DFT results

## C11H5F4NO [P-1]
r2SCAN+rVV10 results
elastic constant C45: -8.2 GPa
elastic constant C46: 7.8 GPa
elastic constant C56: -2.9 GPa

## diamond-cubic Ge [Fd-3m], Ru on Ge's site, in the growth that favours it most
r2SCAN with HSE06 band edges results
remark: further charges may be stable
defect formation energy at the valence band maximum (q = 0): 1.93 eV
defect formation energy at the valence band maximum (q = -1): 2.46 eV
defect formation energy at the valence band maximum (q = -2): 3.26 eV
defect formation energy at the valence band maximum (q = -3): 4.96 eV

## Cu3PSe4 [I-42m], Li interstitial defect, growth conditions giving the lowest defect formation energy
r2SCAN with HSE06 band edges results
remark: further charges may be stable
defect formation energy at the valence band maximum (q = +1): 0.78 eV

## Ba2Y2CuPtO8 [Pnma]
r2SCAN results
volume: 13.8 Å³/atom
experiment: volume 13.83 Å³/atom (diffraction)

## MgTi2O2(PO4)2 [P21/c]
r2SCAN results
1D u_rms(Mg) at 298 K: 0.079 Å
1D u_rms(Ti) at 298 K: 0.064 Å
1D u_rms(P) at 298 K: 0.062 Å
1D u_rms(O) at 298 K: 0.087 Å

## Zr2AuC [R-3m]
MACE-MPA-0 (machine-learned potential) results
volume: 17.2 Å³/atom

## C22H32NiO4P2S4 [P-1]
r2SCAN+rVV10 shifted to the HSE06 gap results
refractive index extrapolated to infinite wavelength: 1.75
electronic contribution to the dielectric constant: 3.06
refractive index n (λ = 589 nm): 1.78
optical birefringence (λ → ∞): 0.138
589 nm birefringence: 0.151
Abbe value: 32

## ordered Cd0.5Hg0.5S [I-42d]
PBEsol results
lowest Γ-point phonon frequency excluding acoustic modes (imaginary reported as negative): 31.43 1/cm

## SnWF5 [C2/c]
HSE06 results
largest sphere-integrated W moment magnitude: 1.50 μ_B

## Y2ScNa3O6 [C2/m]
PBEsol results
remark: doubtful
electron band mass: 1.01 mₑ

## Ti4C2SbTe [P-6m2]
r2SCAN results
interband ε2 at 0.5 eV: 59
interband ε2 at 0.75 eV: 40
interband ε2 at 1 eV: 38
interband ε2 at 1.25 eV: 33
interband ε2 at 1.5 eV: 21
interband ε2 at 2 eV: 15

## EuOH [R-3m], -4.5% biaxial strain in the (0001) plane
LDA results
largest on-site spin moment: 6.077 μ_B

## Ba2AgNpS5 [Cmc21]
r2SCAN+rVV10 results
electron band mass: 8.50 mₑ

## PdAg2Se [Cmcm]
HSE06 results
remark: doubtful: it includes the strain energy of another functional's geometry
formation energy: -0.26 eV/atom

## CaSn2S5 [Pmmn]
HSE06 results
calculated energy band gap: 2.20 eV

## Fe3Cu [P4/mmm], at the lattice parameters of Fe3Ir
WC results
net magnetic moment μ: 1.89 μ_B/atom

## La2O2(CO3) [C2/c], at a temperature of 300 K
r2SCAN results
volumetric specific heat at constant volume: 2.08 MJ/(m³ K)

## Ba2PdCrO6 [P-3m1]
r2SCAN results
effective valence band density of states (300 K): 5.1e+20 per cm³
spacing between the uppermost valence band and the next one of like spin: 0.00 eV
absolute VBM↑–VBM↓ separation: 1.02 eV

## CaPd4P2 [P42/mnm]
r2SCAN results
formation energy: -0.79 eV/atom

## SO3 [P21/c], +3% biaxial strain in the (010) plane
PET-OMAD-S+D3(BJ) (machine-learned potential) results
lowest Γ-point phonon frequency excluding acoustic modes (imaginary reported as negative): 34.94 1/cm

## ordered Zr0.5Ti1.5As [I4mm]
r2SCAN results
width of the energy range where the principal components of Re ε differ in sign: 0.00 eV
interband ε2 averaged over 800–2500 nm: 34

## Y2IrPdIn4 [Amm2]
r2SCAN results
width of the energy range where the principal components of Re ε differ in sign: 0.00 eV
interband ε2 averaged over 800–2500 nm: 29

## Na4Cd3(CO3)4(OH)2 [P21/c]
r2SCAN+rVV10 results
E_hull: 0.0 meV per atom
cohesive energy: 4.76 eV/atom
ρ_calc: 3.94 g cm⁻³

## C10H12O2S4W [P-1]
r2SCAN+rVV10 results
ΔE(VB1–VB2): 0.16 eV

## Eu2O2Br [C2/m]
r2SCAN results
shortest Eu–O distance: 2.25 Å
shortest Eu–Br distance: 3.28 Å

## Ti3Cu2 [I4/mmm]
r2SCAN results
interband ε2 averaged over 800–2500 nm: 31

## Ni3Ga [I4/mmm]
r2SCAN results
real dielectric function ε1(633 nm): -13
imaginary part of the relative permittivity at 633 nm: 21

## Ag10InSn [C2/m], under biaxial strain of +3% in the (001) plane
r2SCAN results
longest Sn–X distance (X = first-shell neighbor): 3.091 Å
out-of-plane strain normal to (001): -4.921 %

## Sc6IrCo5 [Cmmm], under uniaxial strain of +1.5% in the [001] direction
PBEsol results
volume: 14.9 Å³/atom

## K4NpO2(SO4)2Cl [P2/c]
r2SCAN results
DOS effective mass md* of the conduction band: 17 mₑ
NC (300 K): 1.8e+21 per cm³
energy difference from the first conduction band to the next with the same spin: 0.00 eV
energy of the opposite-spin conduction band minimum above the CBM: 0.22 eV
density-of-states mass md* for holes: 16 mₑ
effective valence band density of states (300 K): 1.7e+21 per cm³

## NiGaAlO4 [P4122]
r2SCAN results
calculated energy band gap: 2.67 eV

## LiZnGaS3 [Cm]
r2SCAN+rVV10 results
volume: 19.5 Å³/atom